Measured properties

Q: What unit cell volume has been measured for UB2 (P6/mmm, Z = 1, diffraction)?
A: 33.84 Å³, or 11.28 Å³ per atom.

Q: What unit cell volume has been measured for Re3As7 (Im-3m, 40 atoms per cell, diffraction)?
A: 662.2 Å³, or 16.55 Å³ per atom.

Task: give the experimental result for PuOCl (tetragonal, P4/nmm, Z = 2).
Answer: unit cell volume 109.2 Å³, or 18.19 Å³ per atom

Task: give the experimental result for FeCr2O4 (H1_1 (spinel type), Fd-3m, 56 atoms per cell, diffraction).
Answer: unit cell volume 586.4 Å³, or 10.47 Å³ per atom

Task: give the experimental result for Mo15S19 (P63/m, 68 atoms per cell, diffraction).
Answer: unit cell volume 1391 Å³, or 20.46 Å³ per atom

Q: What unit cell volume has been measured for TmVO4 (I41/amd, Z = 4, powder)?
A: 312.7 Å³, or 13.03 Å³ per atom.

Task: give the experimental result for FeH10C6Br4N2 (P21/m, 46 atoms per cell, 294 K, diffraction).
Answer: unit cell volume 655.4 Å³, or 14.25 Å³ per atom

Q: What unit cell volume has been measured for Sc2MnS4 (Fd-3m, Z = 8, diffraction)?
A: 1193 Å³, or 21.30 Å³ per atom.

Q: What unit cell volume has been measured for Ca3Cr2Si3O12 (garnet, Ia-3d, Z = 8)?
A: 1723 Å³, or 10.77 Å³ per atom.

Task: give the experimental result for La2Zr2O7 (Fd-3m, Z = 8, diffraction).
Answer: unit cell volume 1255 Å³, or 14.26 Å³ per atom

Task: give the experimental result for CsNiC3S3N3 (P21/c, 44 atoms per cell, 293 K, diffraction).
Answer: unit cell volume 922.8 Å³, or 20.97 Å³ per atom

Task: give the experimental result for LaCuTeO (P4/nmm, Z = 2).
Answer: unit cell volume 163.3 Å³, or 20.42 Å³ per atom

Q: What unit cell volume has been measured for CuAlSe2 (I-42d, 16 atoms per cell, experimental value quoted from Hahn et al.)?
A: 341.8 Å³, or 21.36 Å³ per atom.

Task: give the experimental result for Ta6Co16Si7 (Mg6Cu16Si7 type, Fm-3m, Z = 4).
Answer: unit cell volume 1404 Å³, or 12.10 Å³ per atom

Task: give the experimental result for CrF3 (trigonal, R-3c, hexagonal axes, 24 atoms per cell).
Answer: unit cell volume 283.9 Å³, or 11.83 Å³ per atom

Task: give the experimental result for Cs2Mo7O22 (C2/c, 124 atoms per cell, diffraction).
Answer: unit cell volume 1898 Å³, or 15.30 Å³ per atom

Task: give the experimental result for CuGaTe2 (I-42d, Z = 4).
Answer: unit cell volume 433.1 Å³, or 27.07 Å³ per atom

Q: What unit cell volume has been measured for Ti2FeRh5B2 (P4/mbm, Z = 2, 298 K)?
A: 248.6 Å³, or 12.43 Å³ per atom.

Q: What unit cell volume has been measured for Zn (hcp (Mg type), P63/mmc, 2 atoms per cell, 298 K)?
A: 30.43 Å³, or 15.21 Å³ per atom.

Task: give the experimental result for Rb2Ni3S4 (Fmmm, 36 atoms per cell).
Answer: unit cell volume 801.4 Å³, or 22.26 Å³ per atom

Q: What unit cell volume has been measured for TiO2 (rutile, P42/mnm, 6 atoms per cell, ceramic, 298 K, XRD Rietveld refinement)?
A: 62.29 Å³, or 10.38 Å³ per atom.

Q: What unit cell volume has been measured for PdS (P42/m, Z = 8, diffraction)?
A: 273.1 Å³, or 17.07 Å³ per atom.

Task: give the experimental result for AgH4C4N3O2 (Pca21, 56 atoms per cell, 294 K, diffraction).
Answer: unit cell volume 602.8 Å³, or 10.76 Å³ per atom

Task: give the experimental result for YbPt3 (Pm-3m, 4 atoms per cell, diffraction).
Answer: unit cell volume 65.94 Å³, or 16.48 Å³ per atom

Task: give the experimental result for PtTe2 (CdI2 type, P-3m1, 3 atoms per cell).
Answer: unit cell volume 73.06 Å³, or 24.35 Å³ per atom

Q: What unit cell volume has been measured for K4Nb11Al2O20F (I4/mmm, Z = 2, diffraction)?
A: 975.4 Å³, or 12.83 Å³ per atom.

Task: give the experimental result for Mn3O4 (I41/amd, 28 atoms per cell, 295 K, diffraction).
Answer: unit cell volume 314.9 Å³, or 11.25 Å³ per atom

Q: What unit cell volume has been measured for NaCN (Pmmn, Z = 2, 5 K, powder diffraction)?
A: 95.27 Å³, or 15.88 Å³ per atom.

Task: give the experimental result for SrIrIn2 (Cmcm, 16 atoms per cell, powder, X-ray diffraction).
Answer: unit cell volume 382.9 Å³, or 23.93 Å³ per atom

Q: What unit cell volume has been measured for CeAs (rock salt, Fm-3m, 8 atoms per cell)?
A: 223.6 Å³, or 27.96 Å³ per atom.

Q: What unit cell volume has been measured for C3H3O3N7 (P-1, Z = 2, 150 K, diffraction)?
A: 347.5 Å³, or 10.86 Å³ per atom.

Task: give the experimental result for DyBa2Cu3O6 (tetragonal, P4/mmm, Z = 1, oxygen-deficient).
Answer: unit cell volume 176.1 Å³, or 14.67 Å³ per atom